Simulation summary

r²SCAN gives ordered MgSe$_{0.5}$S$_{0.5}$ (space group P3m1, No. 156) a thermal expansion coefficient along the a axis at 300 K of 6.8 ppm/K, a thermal expansion coefficient along the b axis at 300 K of 6.8 ppm/K and an α$_c$(300 K) of 3.4 ppm/K.
r²SCAN gives α-CuInSe$_2$ a thermal expansion coefficient along the a axis at 300 K of 8.4 ppm/K, a thermal expansion coefficient along the b axis at 300 K of 8.4 ppm/K and an α$_c$(300 K) of 9.7 ppm/K. In experiments on CuInSe2 (I-42d), the linear thermal expansion coefficient is 9.15 10⁻⁶/K (in the basal plane, 300 K, powder X-ray diffraction) and the linear thermal expansion coefficient is 7.89 10⁻⁶/K (along c, 273 K).
r2SCAN+rVV10 predicts that 1T-ZrS2 (space group P-3m1) has a thermal expansion coefficient along the a axis at 300 K of 9.9 ppm/K, a thermal expansion coefficient along the b axis at 300 K of 9.9 ppm/K and an α$_c$(300 K) of 20.0 ppm/K. Experiment gives it a linear thermal expansion coefficient of 11.7 10⁻⁶/K (300 to 1273 K).
r²SCAN gives Fe$_5$B$_3$ (space group I4/mcm, No. 140) a thermal expansion coefficient along the a axis at 300 K of 6.3 ppm/K, a thermal expansion coefficient along the b axis at 300 K of 6.3 ppm/K and an α$_c$(300 K) of 10.1 ppm/K.